Calculated properties

| compound | space group | system | experimental value | theory | volume [Å³ per atom] |
|---|---|---|---|---|---|
| Pd<sub>2</sub>Sr<sub>3</sub> | R-3, no. 148 | - | - | r²SCAN | 31.1 |
| Sn<sub>2</sub>Ta<sub>6</sub>As | P-62m, no. 189 | - | - | HSE | 18.3 |
| CsTlSe<sub>2</sub>H<sub>2</sub> | I4/m, no. 87 | - | - | r2SCAN+rVV10 | 25.4 |
| Sc2Si4O11 | P-1 | +1.6% uniaxial strain along [100] | - | rev-vdW-DF2 | 14.7 |
| Al<sub>2</sub>PdLaGe | I4mm, no. 107 | - | - | r²SCAN | 20.0 |
| LaPtSn | P-6m2 | -1.2% biaxial strain in the (11-20) plane | unstrained LaPtSn (Pnma): volume = 23.63 Å³/atom (diffraction) | rMS-RPBEl | 24.5 |
| AuFrH<sub>2</sub> | R-3m, no. 166 | - | - | r2SCAN+rVV10 | 23.1 |
| PuNi<sub>3</sub>Cs<sub>2</sub>F<sub>12</sub> | C2/m, no. 12 | - | - | r2SCAN+U | 16.5 |
| Zn<sub>15</sub>Ni<sub>2</sub>Sr<sub>2</sub> | R-3m, no. 166 | - | - | r²SCAN | 16.0 |
| NiIrZrMg | F-43m, no. 216 | - | - | rSCAN | 15.7 |
| La<sub>12</sub>Si<sub>6</sub>Bi | Im-3, no. 204 | - | - | r²SCAN | 30.7 |
| ZnCd<sub>3</sub>Mg<sub>2</sub>S<sub>6</sub> | P2/m, no. 10 | [001] axis strained uniaxially by -2% | - | GGA-PBEsol | 18.4 |
| AlInSeS<sub>2</sub> | Cmc2<sub>1</sub>, no. 36 | - | - | r2SCAN+rVV10 | 23.3 |
| MnRh2Sn | I4/mmm | - | MnRh2Sn (Fm-3m): volume = 15.20 Å³/atom (diffraction) | r²SCAN | 15.3 |
| Mg2TiAu3 | P4/mmm | - | - | GGA-PBEsol | 17.1 |
| Ba4O3F2 | C2/m | - | - | PET-OMAD-S (machine-learned potential) | 23.1 |